formula, symmetry, case, theory, remark, result, experiment
γ-TiAl, -, -, revPBE, -, lowest optical phonon frequency at Γ (imaginary shown as negative) 261.0 cm-1, -
ZrTiMn, #74, -, SevenNet-0 (machine-learned potential), doubtful: it relaxed to a cell whose proportions differ from the given one's by over 8%, lowest optical phonon frequency at Γ (imaginary shown as negative) -57.69 cm-1, -
PbTiO3, #99, -, DFT (PBEsol), -, lowest optical phonon frequency at Γ (imaginary shown as negative) 91.50 cm-1; orientation-averaged phonon thermal conductivity at 300 K 4.529 W/mK; phonon thermal conductivity perpendicular to the c-axis at 300 K 5.202 W/mK; mean κ_lat of the monoisotopic crystal at T = 300 K 4.539 W/mK, thermal conductivity = 2 W/(m K) (single crystal)
Ga2BSbAs2, #156, -, DFT (PBEsol), -, lowest optical phonon frequency at Γ (imaginary shown as negative) 54.03 cm-1, -
cubic diamond (C), -, +1.6% uniaxial deformation along [001], DFT (PBEsol), -, lowest optical phonon frequency at Γ (imaginary shown as negative) 1282 cm-1; orientation-averaged phonon thermal conductivity at 300 K 2205 W/mK; phonon thermal conductivity perpendicular to the c-axis at 300 K 2204 W/mK; c-axis lattice thermal conductivity at 300 K 2207 W/mK; mean κ_lat of the monoisotopic crystal at T = 300 K 3058 W/mK, "unstrained C (Fd-3m): thermal conductivity = 2200 W/(m K) (300 K); unstrained C (diamond, Fd-3m): thermal conductivity = 2000 W/(m K)"
beta-Li3Sb, -, +1% uniaxial deformation along [111], DFT (PBEsol), -, lowest optical phonon frequency at Γ (imaginary shown as negative) 168.7 cm-1, -
hexagonal WC, P-6m2, at 7.5 GPa, DFT (PBEsol), -, lowest optical phonon frequency at Γ (imaginary shown as negative) 614.9 cm-1; phonon-limited basal-plane resistivity at 300 K 10.08 uOhm cm; phonon contribution to the c-axis resistivity at 300 K 10.27 uOhm cm; λ_e-ph 0.151; electron mean free path at 300 K 26.74 nm, "WC (P-6m2) at ambient pressure: resistivity = 19 μΩ cm, resistivity = 19.2 μΩ cm (printed as conductivity)"
In2CrO6, #162, -, MACE-MPA-0+D3(BJ) (machine-learned potential), -, lowest optical phonon frequency at Γ (imaginary shown as negative) 50.34 cm-1, -